Within HISS, ZnIn2SnN4 (zinc indium tin nitride) in I-4 (at the lattice parameters of ZnGa2SnN4) is found to have a computed direct band gap of 2.204 eV.
Within r2SCANh, In2ZrF6 (indium zirconium fluoride) in P-3m1 (-2.4% equibiaxial strain in (0001)) is found to have a computed direct band gap of 4.421 eV.
GaSBr in Amm2 was studied in HSEsol, where its computed direct band gap equals 3.326 eV.
Within hybrid DFT (HSE06), ZnBaPH in P3m1 is found to have a computed direct band gap of 2.469 eV and a reciprocal of the direction-averaged inverse hole effective mass of 1.406 m_e.
ScAgHfS4 (scandium silver hafnium sulfide) in Imma was studied in hybrid DFT (HSE06), where its computed direct band gap equals 1.545 eV.
In4SnS4 in Pa-3 (on the lattice of In4SnSe4) was studied in hybrid DFT (HSE06), where its computed direct band gap equals 1.787 eV and its reciprocal of the direction-averaged inverse hole effective mass equals 0.542 m_e.
Within DFT (r2SCAN), Ba3Y4O9 (barium yttrium oxide) in R3 (remark: doubtful) is found to have a computed direct band gap of 3.877 eV. In the lab, it shows a band gap of 5.59 eV (powder, diffuse reflectance).
Within hybrid DFT (HSE06), CaZnOTe in P63mc (on the lattice of SrZnOTe) is found to have a computed direct band gap of 2.464 eV.
Within HSE06+D3, He in Pm-3n is found to have a computed direct band gap of 17.78 eV.
Within DD-PBE0, C4H9NO3 in P212121 is found to have a computed direct band gap of 9.419 eV.
Cl (chlorine) in Cmce (+2.25% [100] uniaxial strain, lateral dimensions fixed) was studied in QSGW, where its computed direct band gap equals 7.614 eV.
Zn2MgSe2Te in P3m1 was studied in LC-ωPBE, where its computed direct band gap equals 6.064 eV.
Within r2SCAN+D3(BJ), chalcopyrite cadmium germanium phosphide (-3% biaxial strain parallel to (110), zero out-of-plane strain) is found to have a computed direct band gap of 1.349 eV. Experimentally, unstrained CdGeP2 (I-42d) has a band gap of 1.8 eV.
A sheet of Cu2SnBr6 in R-3 (4 layers) was studied in r2SCAN+D3(BJ), where its computed direct band gap equals 0.465 eV.
Mg2Si in Fm-3m was studied in hybrid DFT (HSE06), where its computed direct band gap equals 2.580 eV. Experiment gives Mg2Si (Fm-3m) a smallest direct gap of 2.17 eV.
InCdPSe in R3m was studied in HISS, where its computed direct band gap equals 1.688 eV.
LiVOsSn in F-43m was studied in r2SCANh, where its computed direct band gap equals 1.504 eV.
Within DD-RSH-CAM+SOC, LuGaO3 (lutetium gallium oxide) in R32 (at the lattice parameters of ScGaO3) is found to have a computed direct band gap of 7.353 eV.
PbSi4C5 in R3m was studied in TASK, where its computed direct band gap equals 1.545 eV.
Within evGW0@PBEsol, TiBa2GeO6 in P4/mmm is found to have a computed direct band gap of 4.696 eV and a median of the optical transition energies of 10.71 eV.
rock-salt silver bromide(110) in Fm-3m (film 14.0 angstroms in thickness) was studied in HSE06@PBE, where its computed direct band gap equals 2.134 eV. When bulk AgBr (phase not stated) is measured, the smallest direct gap is 4.44 eV (4.2 K, exciton peak plus binding energy, optical absorption).
Within DFT (r2SCAN), MgInAlSe4 (magnesium indium aluminum selenide) in I-4 (+0.5% equibiaxial strain in (110)) is found to have a computed direct band gap of 2.414 eV.
C12H12S4 in P21/c was studied in HSE06+D3(BJ), where its computed direct band gap equals 2.422 eV.
Within hybrid DFT (HSE06), Ga2Mg3CdAg2S8 in P1 (at a pressure of 8 GPa) is found to have a computed direct band gap of 3.473 eV.
Within hybrid DFT (HSE06), Ca3AsBr3 in Pm-3m is found to have a computed direct band gap of 2.541 eV.
Within DFT (LDA), scheelite-type ScVO4 in I41/a (+1.5% biaxial strain in the (001) plane, other dimensions held) is found to have a computed direct band gap of 2.332 eV. In the lab, unstrained ScVO4 (I41/amd) shows an optical gap of 3.49 eV (77 K, lowest band of the luminescence excitation spectrum).
Al2In2NP3 in Pmm2 (uniaxial strain ∥ [010]: +1.5%) was studied in HISS, where its computed direct band gap equals 1.255 eV, its total energy per atom referenced to zero strain equals 2.018 meV atom⁻¹ and its uniaxial stress (+ tensile, − compressive) equals 2.186 GPa.
Within DFT (LDA), AuCuCl6 (gold copper chloride) in R-3 (remark: doubtful: the gap is so narrow that the bands may be crossed or inverted) is found to have a computed direct band gap of 0.145 eV.
C5H5BO4 in P21/c was studied in GW (G0W0@r2SCAN), where its computed direct band gap equals 5.329 eV.
Within hybrid DFT (HSE06), the (010) surface of RbCaBrI2 in P21/m (9.2 Å film) is found to have a computed direct band gap of 4.597 eV.
CaC4S4 in I41/amd was studied in hybrid DFT (HSE06), where its computed direct band gap equals 2.483 eV.
Within PBE0, MgCd2Zn4O7 in Cm (+1% biaxial strain in the (001) plane) is found to have a computed direct band gap of 3.165 eV, a total energy per atom referenced to zero strain of 1.540 meV atom⁻¹ and a mean in-plane normal stress in the tension-positive convention of 2.273 GPa.